Calculated properties

GGA-PBEsol gives S substituting for O (site 1 of 2) in Na5PuO6 (C2/m) (1 in 18) a lattice constant a of 5.895 Å, a lattice constant b of 10.04 Å, a lattice constant c of 5.810 Å, a mean distance from the doped site to its nearest neighbour of 2.491 Å and a change in volume per atom of 4.218 %.
r2SCAN meta-GGA predicts that CrAg3Se4 (P-43m) has a lowest optical phonon at the zone centre (negative if imaginary) of 25.79 cm⁻¹.
r2SCAN+rVV10 gives AgBrF3 (P1) a hole mass within layers of 1.5 m_e, a hole density of states mass of 3.1 m_e, an effective density of valence states at 300 K of 1.4e+20 per cm³, a distance to the next valence band of its spin of 0.23 eV and a distance to the valence top of the other spin of 0.01 eV.
r2SCAN meta-GGA gives tetragonal AgMg2AlS4 (I-42m) (for T = 300 K) a lattice thermal conductivity (a) of 3.5 W/(m K), a lattice thermal conductivity (b) of 3.5 W/(m K) and a lattice thermal conductivity (c) of 3.8 W/(m K).
HSE06 hybrid DFT gives rhombohedral Hf3PtS7Te (R3m) a volume of 23 Å³/atom.
GGA-PBEsol predicts that cubic MgAuSb (F-43m) (remark: doubtful) has a density of states within about 0.4 eV of the Fermi level of 0.172 states/eV per atom.
r2SCAN meta-GGA predicts that orthorhombic RuIr5 (Cmmm) has a nearest neighbours (Ir–Ir) of 2.69 Å and a nearest neighbours (Ru–Ir) of 2.69 Å.
GW (G₀W₀@r2SCAN) gives tetragonal ordered PbZr0.25Ti0.75O3 (I4mm) a quasiparticle weight at valence top of 0.77 and a computed band gap with spin-orbit coupling of 3.43 eV.
r2SCAN meta-GGA gives rhombohedral K3Tl3ZnF8 (R-3m) an electrons per atom (filled shells, K 3p) of 6.0, a band centre from the valence band top (filled shells, K 3p) of -11.12 eV, an electrons per atom (filled shells, Tl 6s) of 1.8, a band centre from the valence band top (filled shells, Tl 6s) of -2.47 eV, an electrons per atom (filled shells, Tl 6p) of 0.5 and a band centre from the valence band top (filled shells, Tl 6p) of -2.79 eV.
r2SCAN+rVV10 predicts that triclinic C11H8BrN3O (P-1) has an electrons per atom (filled shells, N 2p) of 3.5, a band centre from the valence band top (filled shells, N 2p) of -4.82 eV, an electrons per atom (filled shells, Br 4p) of 5.0 and a band centre from the valence band top (filled shells, Br 4p) of -2.55 eV.
MACE-MPA-0 (machine-learned potential) predicts that tetragonal La4Ni2Zn2BC (I4/mmm) has a lowest optical phonon at the zone centre (negative if imaginary) of -33.99 cm⁻¹.
r2SCAN meta-GGA predicts that Sr4Re6O19 (I23) has a bulk modulus of 127 GPa.
MACE-MPA-0 (machine-learned potential) gives a neutral Pt vacancy (VPt) (next to 2 Ni and 7 Y) in monoclinic Y3Pt2Ni (P21/m) (24-atom host supercell, chemical potentials taken from the elemental phases) a formation energy of 2.9 eV.
r2SCAN meta-GGA gives monoclinic Tl2Zr3S6 (C2/m) a nearest neighbours (Zr–S) of 2.59 Å and a nearest neighbours (Tl–S) of 3.19 Å.
r2SCAN meta-GGA gives orthorhombic Hf2CoN (Cmcm) a density of 12.95 g/cm³, a mean distance to the nearest neighbour of 2.322 Å, a lattice constant a of 3.129 Å, a lattice constant b of 15.79 Å, a lattice constant c of 4.464 Å and a mean distance from the Co site to its 2 nearest neighbours of 2.551 Å.
r2SCAN+SOC gives p-type carriers in cubic Sr6HfO8 (Fm-3m) a Seebeck coefficient at 300 K (doping 1e+18 per cm³) of 791 μV/K, a Seebeck coefficient at 300 K (doping 1e+19 per cm³) of 593 μV/K, a Seebeck coefficient at 300 K (doping 1e+20 per cm³) of 395 μV/K and a Seebeck coefficient at 300 K (doping 1e+21 per cm³) of 199 μV/K.
r2SCAN meta-GGA predicts that orthorhombic Ba3Pt2Au (Cmmm) has an interband ε2 (0.5 eV) of 16, an interband ε2 (0.75 eV) of 5.8, an interband ε2 (1 eV) of 3.8, an interband ε2 (1.25 eV) of 3.5, an interband ε2 (1.5 eV) of 5.0 and an interband ε2 (2 eV) of 16.
r2SCAN meta-GGA predicts that orthorhombic CaZnUO5 (Pmmn) has a volume of 13 Å³/atom.
rVV10 gives AlO(OH) (Pmn21) a formation energy of -2.4 eV/atom. Measurements on AlO(OH) (boehmite, Cmcm) find a formation enthalpy of -985.3 kJ/mol (298 K).
r2SCAN+rVV10 with HSE06 band edges predicts that S vacancy in AuPS4 (P-1) (site 2i at 0.19 0.77 0.48) (remark: From another starting structure this defect rearranged the whole cell, so a lower form exists, its energies are upper limits, and its levels may be wrong) has a transition level above valence band (0/-1) of 1.79 eV and a transition level below conduction band (0/-1) of 0.07 eV.
r2SCAN meta-GGA gives tetragonal Pt5GeAs (P4/mmm) a colour CIELAB (L*) of 84, a colour CIELAB (a*) of -2, a colour CIELAB (b*) of 1 and a colour CIELAB (C*) of 2.
r2SCAN meta-GGA gives BaNi2As2O8 (R-3) a largest spin moment on one atom of 1.689 μB. Experiment gives it an ordered moment of 2 μB (for Ni, 4.2 K, neutron diffraction).
HSE06 hybrid DFT predicts that CaCoNp2N4 (Cmcm) has a computed band gap of 0.1 eV.
HSE06+D3(BJ) gives BiPO2F6 (P-1) (on the lattice of SbPO2F6) a lowest optical phonon at the zone centre (negative if imaginary) of 29.57 cm⁻¹.
r2SCAN meta-GGA predicts that orthorhombic Zr3Rh2Ir (Cmmm) has an electrons per atom (filled shells, Zr 4d) of 2.9, a band centre from the Fermi level (filled shells, Zr 4d) of -3.20 eV, an electrons per atom (filled shells, Rh 4d) of 8.3, a band centre from the Fermi level (filled shells, Rh 4d) of -3.20 eV, an electrons per atom (filled shells, Ir 5d) of 8.0 and a band centre from the Fermi level (filled shells, Ir 5d) of -3.58 eV.
r2SCAN meta-GGA predicts that Pr4O3Br4 (Pmm2) has a nearest neighbours (Pr–O) of 2.35 Å and a nearest neighbours (Pr–Br) of 3.22 Å.
r2SCAN with HSE06 band edges gives an O vacancy (VO) in monoclinic SrMoO4 (strontium molybdate) (P21/c) (Wyckoff site 4e at 0.12, 0.65, 0.61, growth conditions giving the lowest defect formation energy) a formation energy with Fermi level in mid gap of -0.42 eV.
r2SCAN with HSE06 band edges gives a H interstitial (H(i)) in orthorhombic ordered In0.5Ga0.5N (Pmc21) a transition level above valence band (+1/0) of 1.57 eV and a transition level below conduction band (+1/0) of 0.01 eV.
r2SCAN meta-GGA gives tetragonal LaNiRhSnAs (P4/nmm) an absorption of a small sphere in water (400 to 700 nm) of 21 μm²/μm³ and an absorption of a small sphere in water (700 to 1350 nm) of 8.4 μm²/μm³.
r2SCAN+rVV10 predicts that TlGa2UBr8 (P2/m) has a distance to the next valence band of its spin of 0.10 eV.
r2SCAN meta-GGA predicts that TlCuFeSe2 (I-4m2) has a sizes of spin moments (with spin-orbit coupling, Fe) of 3.16 μB.
r2SCAN meta-GGA gives monoclinic CuMg5O6 (C2/m) (for T = 600 K) a median free path (heat carriers) of 18 nm, a median speed (heat carriers) of 5.2 km/s and a median lifetime (heat carriers) of 3.6 ps.